Ag3Cr3TiS8 (space group Cm) by r2SCAN => theoretical least direct gap slope with log volume 2.35 eV, log moment slope with log volume 0.32, hydrostatic bulk modulus 62.5 GPa
Li2ZnGeS4 (space group Pna2_1) by r2SCAN => theoretical least direct gap slope with log volume 0.64 eV, hydrostatic bulk modulus 45.4 GPa
Ba2CoTiO6 (space group C2/m) by r2SCAN+U => theoretical least direct gap slope with log volume 0.48 eV, log moment slope with log volume 0.33, hydrostatic bulk modulus 121 GPa
KZnSb (space group P-6m2) by r2SCAN+rVV10 => theoretical least direct gap slope with log volume -3.30 eV, hydrostatic bulk modulus 26.2 GPa
La2MgO2Se2 (space group P-4m2) by r2SCAN => theoretical least direct gap slope with log volume -0.54 eV, hydrostatic bulk modulus 67.4 GPa
BiSb3Te6 (space group P2_1/m) by r2SCAN+rVV10 => theoretical least direct gap slope with log volume -0.75 eV, hydrostatic bulk modulus 22.2 GPa [measured: Bi0.5Sb1.5Te3 (alloy, R-3m): bulk modulus = 43.7 GPa (initial sample before powdering, 4 mass% excess Te, ultrasonic)]
chalcostibite copper antimony disulphide by r2SCAN+rVV10 => theoretical least direct gap slope with log volume -3.25 eV, hydrostatic bulk modulus 55.1 GPa [measured: bulk modulus = 49 GPa (single crystal, synchrotron single-crystal XRD in neon)]
CuN4O10 (space group P2_1/m) by r2SCAN+rVV10 => theoretical least direct gap slope with log volume -0.29 eV, log moment slope with log volume 0.03, hydrostatic bulk modulus 24.4 GPa